{"formula": "HfTaGa", "sg": "Fmmm", "xc": "r²SCAN", "density of states at the Fermi level [per eV per atom]": 0.30}
{"formula": "hexagonal YAuZn", "sg": "P6₃/mmc, no. 194", "xc": "r²SCAN", "plasma energy [eV]": 4.75, "square root of the mean-square Fermi velocity [×10⁵ m/s]": 5.28, "electrical resistivity times electron MFP [×10⁻¹⁶ Ω m²]": 12.2, "ω_p,min [eV]": 4.68, "highest plasma frequency ω_p in any direction [eV]": 4.89, "product of resistivity and electron mean free path along the most favourable axis [×10⁻¹⁶ Ω m²]": 10.8}
{"formula": "orthorhombic NiPdTe", "sg": "Pnma, no. 62", "xc": "r²SCAN", "distance between the nearest nickel and tellurium atoms [angstrom]": 2.50, "distance between the nearest palladium and tellurium atoms [angstrom]": 2.67}
{"formula": "orthorhombic NbCr₂Si", "sg": "Ama2, no. 40", "xc": "GGA-PBEsol", "N(E) within ~0.2 eV of E_F [states/eV per atom]": 0.665, "Hill shear modulus [GPa]": 125.7, "Young's modulus (Voigt–Reuss–Hill average) [GPa]": 319.3, "VRH Poisson's ratio": 0.270, "polycrystalline P-wave velocity [km/s]": 7.415, "S-wave velocity of the polycrystalline material [km/s]": 4.163}
{"formula": "orthorhombic SrCaGe", "sg": "Pnma, no. 62", "case": "n-type conduction", "xc": "r2SCAN+SOC", "remark": "The undoped crystal's own electrons and holes change the coefficient by 10 μV/K or more up to 10¹⁸ per cm³ at 900 K, and the second set's often at heavier doping and lower temperature too. Those values hang on the gap, and on giving electrons and holes the same relaxation time. r2SCAN usually makes a gap too narrow", "absolute Seebeck coefficient S(T = 600 K) at doping level N = 1e+18 cm⁻³ [uV/K]": -462, "absolute Seebeck coefficient S(T = 600 K) at doping level N = 1e+19 cm⁻³ [uV/K]": -270, "absolute Seebeck coefficient S(T = 600 K) at doping level N = 1e+20 cm⁻³ [uV/K]": -118, "absolute Seebeck coefficient S(T = 600 K) at doping level N = 1e+21 cm⁻³ [uV/K]": -79}
{"formula": "trigonal TlCuMnBr₆", "sg": "P312, no. 149", "xc": "r2SCAN+U+rVV10", "volume per atom [Å³ per atom]": 27.1}
{"formula": "orthorhombic Cs₂SO₄", "experiment": "volume 20.00 Å³/atom (diffraction)", "xc": "GGA-PBEsol", "volume per atom [Å³ per atom]": 19.8}
{"formula": "trigonal Mo₃AlCN", "sg": "P3̄m1, no. 164", "xc": "r²SCAN", "N(E) within ~0.4 eV of E_F [states/eV per atom]": 0.743}